First-principles data

Formula  Space group  System  Method  Remark  Calculated energy gap [eV]  expt.
rock-salt CaO  Fm-3m  -  DD-RSH-CAM  -  7.06  band gap = 7.0 eV
tetragonal In6Cu  P4/mmm, no. 123  -  r²SCAN  -  0.00  -
α-quartz GeO2  -  under biaxial strain of +2% in the (10-10) plane  HSE06@PBE  -  4.97  unstrained GeO2 (hexagonal, quartz type, P3121): band gap = 6.6 eV
monoclinic AuKO2  C2/c, no. 15  -  HSE  -  3.40  -
monoclinic Sn2PbClF5  Cm, no. 8  -  HSE  -  3.97  -
rhombohedral InNaSe2  R-3m, no. 166  under biaxial strain of +2.4% in the (0001) plane  HSE06@PBE  -  1.79  -
tetragonal WPb2O5  P4mm, no. 99  -  HSE  -  3.92  WPb2O5 (C2/m): band gap = 3.9 eV (powder, UV/Vis reflectance absorption edge)
Cu2SnS3  P1  -  HSE  -  0.40  -
cubic Li2O  Fm-3m, no. 225  under biaxial strain of -1% in the (001) plane  GW (G0W0@PBEsol)  -  7.42  unstrained Li2O (Fm-3m): band gap = 8.0 eV (single crystal)
Ag3AsI6  P-3  -  HSE  -  2.30  -
rhombohedral Pb2Li2Te3  R-3m, no. 166  -  HSE  -  1.71  -
3C-GaP  -  under 0.5 GPa  PBE0@PBE  -  2.89  GaP (F-43m) at ambient pressure: band gap = 2.26 eV (300 K)
orthorhombic InO4N  Pcca, no. 54  -  r²SCAN+rVV10  -  2.27  -
delafossite AgInO2  R-3m  +3.6% biaxial strain in the (0001) plane  HSE06@PBE  -  1.44  unstrained AgInO2 (3-layer polytype, R-3m): band gap = 2.1 eV (powder, diffuse reflectance)
B2PSb  R3m  +3% biaxial strain in the (0001) plane, other dimensions held  HSE06@PBE  -  1.13  -
tetragonal AlBAs2  P-4m2, no. 115  -  HSE  -  1.41  -
tetragonal MoRuTi2  P4/mmm, no. 123  -  r²SCAN  -  0.00  -
trigonal MoW2Se4S2  P3m1, no. 156  -  HSE  -  1.13  -
rhombohedral Sr2PI  R-3m, no. 166  -  HSE  -  2.26  -
orthorhombic AuCa2LiP2  Pnma, no. 62  -  HSE  -  1.08  -
B4 MgSe  -  -  PBE0@PBE  -  4.26  MgSe (zinc blende, F-43m): band gap = 4.05 eV (300 K)
rhombohedral TiBi2CaO6  R3, no. 146  -  HSE  -  4.20  -
monoclinic HfCaRb2O4  P2/c, no. 13  -  r²SCAN  -  4.23  -
Sb2Se2Te  R3m  -  PBE+D2  -  0.34  -
tetragonal CdAs2  I4_122, no. 98  under biaxial strain of -2.4% in the (001) plane  B3LYP  doubtful: the step to a band edge, which was taken from another method's bands, may not hold here  1.06  unstrained CdAs2 (I4122): band gap = 1.0 eV (approximate value, crystalline)
rhombohedral Au3BiSe3  R3c, no. 161  -  r²SCAN+D4  -  0.78  -
tetragonal Mn5CoN4  P4/mmm, no. 123  -  r²SCAN  -  0.00  -
tetragonal Cu2Li4Se3  I-4m2, no. 119  -  DD-r²SCANH with spin-orbit coupling  -  2.73  -
tetragonal MgK2SiSe4  I-42m, no. 121  -  HSE  -  3.71  -
KSc2F7  Cmmm  -  HSE  -  8.34  -
KI5O13  P1  -  G0W0 with spin-orbit coupling  -  4.79  -
rhombohedral Bi2Tl2BaS2  R-3m, no. 166  -  r²SCAN+rVV10  -  0.22  -